According to DFT-r2SCAN, tetragonal HfAg (space group P4/nmm) has a volume of 19.3 Å³ per atom. Experiment gives AlSb (F-43m) a volume of 28.86 Å³/atom (diffraction). According to LAK, wurtzite aluminum antimonide has a volume of 30.8 Å³ per atom. According to DFT-PBE, NaReO4 (space group F-43m) has a volume of 33.7 Å³ per atom. According to DFT-r2SCAN, trigonal MnCo$_4$Ga (space group P3m1) has a volume of 11.6 Å³ per atom.